Calculated properties

compound; symmetry; case; expt.; theory; remark; atomic volume [Å3/atom]
LiAgF₂; R-3m; -; -; vdW-DF2; -; 13.4
Sr₃PSb; Pmmn; -; -; PBEsol; -; 33.3
alpha-arsenic telluride; C2/m; -; volume 28.25 Å³/atom (diffraction); rev-vdW-DF2; -; 28.8
Zr₂CuAsP; P3m1; 2 + 2 superlattice; -; PBEsol; -; 16.8
Ca₂LaAu₂; Pmmn; -; -; r2SCAN; -; 29.2
AlSe₂; C2/m; -; -; r²SCAN+D3(BJ); -; 22.3
Bi₃SbSe₄Cl₄; Cm; -; -; HSE06+D3(BJ); -; 28.3
Ta₂FeRu; Fm-3m; -; -; r2SCAN; -; 15.2
BiCd₂ZrO₆; R3; -; -; r2SCAN; -; 13.8
Y₂Ni₁₂As₇; P-6; -; -; r2SCAN; -; 13.6
NbTa₂C₃; C2/m; -; -; HSE06; -; 11.0
Fe₂Co₃Ni₂; C2/m; -; -; r2SCAN; -; 11.0
Sc₂SnS₄; Cmc2₁; -; -; r²SCAN+rVV10; -; 21.4
CdHg₃ZnSe₅; Imm2; at 4 GPa; -; r2SCAN; -; 26.2
C14H16CdI2N4O2; C2/c; -; -; r²SCAN+rVV10; -; 11.5
Ca₂H₂BrI; P4mm; -; -; r²SCAN+D3(BJ); -; 21.3
Ca₂MgN₂; C2/m; -0.5% biaxial strain in the (001) plane; -; MACE-MPA-0 (machine-learned potential); -; 17.3
Ta6GaSb; Pm-3; -; -; mBEEF; -; 17.2
VB₃; R-3m; -; -; LDA; -; 8.1
TiTaSi; Fmmm; -; -; r2SCAN; -; 15.7
MnRh5B2; Immm; -; -; r2SCAN; -; 12.3
Tl2In2BrCl5; P1; -; -; PBEsol; -; 31.7
Na₄SiO₄ (sodium orthosilicate); P-1; -; volume 12.71 Å³/atom (diffraction); r2SCAN; -; 12.6
Ba₂YInTe₅; Cmc2₁; -; volume 35.49 Å³/atom (153 K, diffraction); optB86b-vdW; -; 35.8
CrMg₆; Fm-3m; -; -; MS-PBEl; not the ground state; 23.9
YBiCl₆; C2; -; -; r²SCAN+rVV10; -; 30.4
AcCoGeH; P4/nmm; -; -; r2SCAN; -; 18.1
rock-salt barium oxide; -; +2.4% biaxial strain in the (001) plane; -; SevenNet-l3i5 (machine-learned potential); -; 22.8
Mg₂Al₂Te₂SeS₂; P-3m1; -; -; r²SCAN+rVV10; -; 24.7
Rb₄RhO₄; I4/m; -; -; r2SCAN; -; 23.6
LaZrFe₂Ge₂C; Cm; -; -; r2SCAN; -; 16.8
In3Ga2As3Sb2; I-4m2; -1.6% uniaxial strain along [100]; -; PET-MAD-S 1.6 (machine-learned potential); -; 28.4